DFT results

Calculations on NaLiSnF6 in P-31c, trigonal with r²SCAN yield a volume per atom of 12.9 A^3/atom. With r²SCAN, we obtain for NaHg in Cmcm a volume per atom of 25.1 A^3/atom. As measured, it has a volume of 25.26 Å³/atom (diffraction).